TlInTe2 (tetragonal TlSe-type (B37), I4/mcm, Z = 4, powder, X-ray diffraction) was studied experimentally, and its conventional cell volume equals 516.9 Å³.
C7H4I (C2/c, Z = 8, 223 K, diffraction) was studied experimentally, and its conventional cell volume equals 1177 Å³.
As measured, La2Ni2I (P-6m2, 5 atoms per cell, 296 K, X-ray diffraction) is found to have a conventional cell volume of 130.7 Å³.
YBa2Cu3O6 (tetragonal, P4/mmm, 12 atoms per cell) was studied experimentally, and its conventional cell volume equals 177 Å³.
As measured, GdPS4 (I41/acd, 96 atoms per cell, diffraction) is found to have a conventional cell volume of 2191 Å³.
ThO2 (thorianite, Fm-3m, Z = 4, natural mineral, variable) was studied experimentally, and its conventional cell volume equals 175.1 Å³.
As measured, NpBi (NaCl type (B1), Fm-3m, 8 atoms per cell) is found to have a conventional cell volume of 258.9 Å³.
MgSiO3 (Pbca, 80 atoms per cell, diffraction) was studied experimentally, and its conventional cell volume equals 832 Å³.
Ba (bcc, Im-3m, 2 atoms per cell, 293 K) was studied experimentally, and its conventional cell volume equals 126.1 Å³.
As measured, PdSb (P63/mmc, 4 atoms per cell, powder XRD) is found to have a conventional cell volume of 80.5 Å³.
As measured, ZnS2 (pyrite, Pa-3, Z = 4, synthesized under high pressure) is found to have a conventional cell volume of 211.1 Å³.
In2Mn2O7 (Fd-3m, Z = 8) was studied experimentally, and its conventional cell volume equals 917.5 Å³.
LuPO4 (zircon, I41/amd, 24 atoms per cell) was studied experimentally, and its conventional cell volume equals 274.7 Å³.
As measured, RbReO4 (scheelite, I41/a, Z = 4) is found to have a conventional cell volume of 443.4 Å³.
As measured, C7H7NO2 (P21, 34 atoms per cell, 293 K, diffraction) is found to have a conventional cell volume of 323.1 Å³.
La3Pd4Ge4 (Immm, 22 atoms per cell) was studied experimentally, and its conventional cell volume equals 462.7 Å³.
RbCl (fcc, Fm-3m, 8 atoms per cell, 0 K, extrapolated from room temperature to static limit, zero-point motion removed) was studied experimentally, and its conventional cell volume equals 275.9 Å³.
As measured, UMo6S8 (rhombohedral, R-3, 45 atoms per cell, hexagonal axes) is found to have a conventional cell volume of 802.9 Å³.
As measured, Sn (diamond, Fd-3m, 8 atoms per cell, gray tin) is found to have a conventional cell volume of 269.6 Å³.
BaAg2Sn2 (I4/mmm, 10 atoms per cell, diffraction) was studied experimentally, and its conventional cell volume equals 262.6 Å³.
As measured, C12H7Br3O (P-1, Z = 2, 293 K, diffraction) is found to have a conventional cell volume of 638.1 Å³.
As measured, WRh3 (ε', D019 Ni3Sn-type, P63/mmc, 8 atoms per cell) is found to have a conventional cell volume of 112 Å³.
CuHgSe2O6 (P21/c, Z = 4, 293 K, diffraction) was studied experimentally, and its conventional cell volume equals 580.5 Å³.
LaCu2 (AlB2 type, P6/mmm, 3 atoms per cell, X-ray powder diffraction) was studied experimentally, and its conventional cell volume equals 62.27 Å³.
As measured, AsI3 (R-3, hexagonal axes, Z = 6) is found to have a conventional cell volume of 957.6 Å³.
As measured, Al (fcc, Fm-3m, 4 atoms per cell, 293 K, 99.996% purity) is found to have a conventional cell volume of 66.4 Å³.
As measured, CrSb (P63/mmc, Z = 2, single crystal, 120 K, single-crystal X-ray diffraction) is found to have a conventional cell volume of 79.76 Å³.
LiZnN (antifluorite type, F-43m, Z = 4) was studied experimentally, and its conventional cell volume equals 116.2 Å³.
Si3N4 (α, P31c, 28 atoms per cell, single crystal, X-ray diffraction) was studied experimentally, and its conventional cell volume equals 295.9 Å³.
As measured, CaFeF5 (P21/c, 28 atoms per cell, diffraction) is found to have a conventional cell volume of 395.1 Å³.
Zr3O (R-3c, hexagonal axes, 24 atoms per cell, diffraction) was studied experimentally, and its conventional cell volume equals 427.9 Å³.
CeCu2Si2 (ThCr2Si2 type, I4/mmm, Z = 2, 298 K) was studied experimentally, and its conventional cell volume equals 166.4 Å³.